DFT results

Within DFT-PBE, CsPd2P2 (cesium palladium phosphide) (I4/mmm, tetragonal) is found to have a magnetic moment of 0.00 μB/atom.
BaMgSi (P4/nmm) was studied in DFT-r2SCAN, where its ρ equals 3.71 g/cm³, its formation energy ΔE_cp relative to the most competing phases equals -98 meV per atom, its cohesive energy per atom equals 3.28 eV/atom and its DOS at the Fermi level equals 0.08 per eV per atom. Experimentally, it has a density of 3.76 g/cm³ (anti-PbFCl type, from cell volume, X-ray).
Within DFT-r2SCAN, Rb(AsF3)(BF4) (P1, triclinic) is found to have a V/N of 15.8 Å³ per atom.
zinc tantalate (R3, rhombohedral) was studied in DFT-r2SCAN, where its computed band-gap energy equals 3.86 eV. Measurements on ZnTa2O6 (Pbcn) find a band gap of 4.36 eV.
KGa2Ge2 (potassium gallium germanide) (I4/mmm, tetragonal) was studied in anisotropic Eliashberg theory in PBEsol, where its T_c (aniso. Eliashberg) equals 0.5 K.
Within phonons alone in PBEsol, at 300 K, YCo2B2 (yttrium cobalt boride) (I4/mmm, tetragonal) is found to have an electron mean free path λ (300 K) of 12.7 nm.
Within DFT-PBEsol, rocksalt barium selenide (external pressure of 6 GPa) is found to have a V/N of 31.3 Å³ per atom. Measurements on BaSe (Fm-3m) at ambient pressure find a volume of 35.94 Å³/atom (diffraction).
CaPt2Ge2 (calcium platinum germanide) (P4/nmm, tetragonal) was studied in r2SCAN+rVV10, where its magnetic moment equals 0.00 μB/atom.
Within DFT-PBE, zirconium trifluoride (Pm-3m, cubic) is found to have a ρ of 3.22 g/cm³, a formation energy ΔE_cp relative to the most competing phases of 132 meV per atom, a cohesive energy per atom of 5.76 eV/atom and a DOS at the Fermi level of 0.48 per eV per atom. Experiment gives ZrF3 (phase not stated) a density of 4.26 g/cm³.
LiNbO3-type magnesium metatitanate was studied in DFT-PBE, where its ρ equals 3.80 g/cm³ and its cohesive energy per atom equals 6.16 eV/atom. In experiments on MgTiO3 (geikielite, R-3), the density is 3.976 g/cm³ (single crystal, natural mineral, may contain a little Fe, specific gravity).
NaSbTe2 (R-3m, rhombohedral) was studied in DFT-r2SCAN, where its static relative permittivity equals 75.3.
Within DFT-r2SCAN, intermetallic Ca2Pd3Ga (R-3m, rhombohedral) is found to have a ρ of 6.93 g/cm³, a formation energy ΔE_cp relative to the most competing phases of -33 meV per atom, a cohesive energy per atom of 4.03 eV/atom and a DOS at the Fermi level of 0.41 per eV per atom.
K6SiO4Br2 (F-43m, cubic) was studied in r2SCAN+rVV10, where its V/N equals 24.6 Å³ per atom.
Within DFT-r2SCAN, SrCa2N2 (strontium calcium nitride) (P-3m1, trigonal) is found to have a static relative permittivity of 24.5.
Within DFT-r2SCAN, intermetallic NaPd2In (Cmmm, orthorhombic) (nonmagnetic calculation) is found to have a bulk modulus of 96 GPa.
Within r2SCAN, harmonic, AlSbO4 (P2/c) is found to have a min. optical phonon freq. at Γ (DFT-r2SCAN, neg. if imag.) of 182 cm⁻¹, a highest Γ-point phonon frequency without LO-TO splitting (r2SCAN) of 807 cm⁻¹, a r2SCAN minimum phonon frequency ω_min over cell-doubling modes (< 0 if imaginary) of 111 cm⁻¹, a largest-magnitude imaginary frequency in the r2SCAN phonon spectrum (shown as negative, 0 if none) of 0 cm⁻¹, a maximum phonon frequency (r2SCAN) of 839 cm⁻¹ and a r²SCAN mean phonon frequency of 455 cm⁻¹.